Experimental results

- Na3NpO4 (Fmmm, 64 atoms per cell, 295 K, powder X-ray diffraction): volume of the conventional unit cell (lab-measured) 857.9 Å³
- Ca2PbO4 (Pbam, 14 atoms per cell, diffraction): volume of the conventional unit cell (lab-measured) 192.2 Å³
- RbCSN (Pbcm, Z = 4, X-ray diffraction): volume of the conventional unit cell (lab-measured) 377.1 Å³
- NaMoF6 (Fm-3m, 32 atoms per cell, diffraction): volume of the conventional unit cell (lab-measured) 550.2 Å³
- ScNi2B2C (I4/mmm, 12 atoms per cell, powder): volume of the conventional unit cell (lab-measured) 121.6 Å³
- Li3GaAs2 (Cmce, 48 atoms per cell, diffraction): volume of the conventional unit cell (lab-measured) 872.8 Å³
- NaLaSe2 (NaFeO2 type, R-3m, hexagonal axes, 12 atoms per cell): volume of the conventional unit cell (lab-measured) 340.4 Å³
- PuZn2 (MgCu2 type, Fd-3m, Z = 8): volume of the conventional unit cell (lab-measured) 467.3 Å³
- RbAg7S4 (P4/n, 48 atoms per cell, diffraction): volume of the conventional unit cell (lab-measured) 1030 Å³
- Rb2TiCu2S4 (P42/mcm, 18 atoms per cell, 153 K, X-ray diffraction): volume of the conventional unit cell (lab-measured) 413.2 Å³
- GdP (Fm-3m, 8 atoms per cell): volume of the conventional unit cell (lab-measured) 186.1 Å³
- C4H5O5N3 (Cmc21, Z = 4, 150 K, diffraction): volume of the conventional unit cell (lab-measured) 656.1 Å³
- NaBiO3 (R-3, hexagonal axes, Z = 6, diffraction): volume of the conventional unit cell (lab-measured) 429.2 Å³
- Ce2CoSi3 (P6/mmm, Z = 2, diffraction): volume of the conventional unit cell (lab-measured) 238.7 Å³
- Ga6Pr (Ga6Pu type, P4/nbm, Z = 2): volume of the conventional unit cell (lab-measured) 276.4 Å³
- TeF6 (cubic, Im-3m, Z = 2): volume of the conventional unit cell (lab-measured) 253.6 Å³
- KCuUSe3 (Cmcm, 24 atoms per cell, single crystal, 296 K, single-crystal X-ray diffraction): volume of the conventional unit cell (lab-measured) 633.7 Å³
- ZnO (rock salt, Fm-3m, Z = 4, high-pressure allotrope): volume of the conventional unit cell (lab-measured) 78.4 Å³
- Sr3Ir2O7 (tetragonal Ruddlesden-Popper n=2, I4/mmm, Z = 2, single crystal, 300 K, single-crystal x-ray diffraction): volume of the conventional unit cell (lab-measured) 317.3 Å³
- VPbO3 (P4mm, Z = 1, 293 K, diffraction): volume of the conventional unit cell (lab-measured) 67.44 Å³
- Pd3Pb (Cu3Au type, Pm-3m, Z = 1, alloy in Pd3Pb + Pd3Pb2 two-phase field, X-ray diffraction): volume of the conventional unit cell (lab-measured) 65.01 Å³
- SnCo3C (Pm-3m, Z = 1, 298 K, powder X-ray diffraction): volume of the conventional unit cell (lab-measured) 55.38 Å³
- Y2O3 (Ia-3, 80 atoms per cell, diffraction): volume of the conventional unit cell (lab-measured) 1191 Å³
- NH11NiC5O7S (P21, Z = 2, 293 K, diffraction): volume of the conventional unit cell (lab-measured) 485 Å³
- MoN (WC type, P-6m2, 2 atoms per cell): volume of the conventional unit cell (lab-measured) 19.86 Å³
- Sn2Fe (CuAl2 type, I4/mcm, 12 atoms per cell): volume of the conventional unit cell (lab-measured) 227.2 Å³
- C4HO3N7 (P21/c, 60 atoms per cell, 298 K, diffraction): volume of the conventional unit cell (lab-measured) 773.9 Å³
- Ca3Ru2O7 (orthorhombic bilayer Ruddlesden-Popper, Bb2_1m setting, Cmc21, 48 atoms per cell, single crystal, 295 K, Bb2_1m setting, single-crystal X-ray diffraction): volume of the conventional unit cell (lab-measured) 582.7 Å³
- SnGeS3 (P21/c, 20 atoms per cell, diffraction): volume of the conventional unit cell (lab-measured) 489.5 Å³
- CoP2H14C3N2O8 (P212121, 120 atoms per cell, 150 K, diffraction): volume of the conventional unit cell (lab-measured) 1026 Å³
- K7Cs6 (P63/mmc, Z = 2): volume of the conventional unit cell (lab-measured) 2352 Å³
- SrAu2Ge2 (ThCr2Si2 type, I4/mmm, Z = 2, X-ray diffraction): volume of the conventional unit cell (lab-measured) 210.5 Å³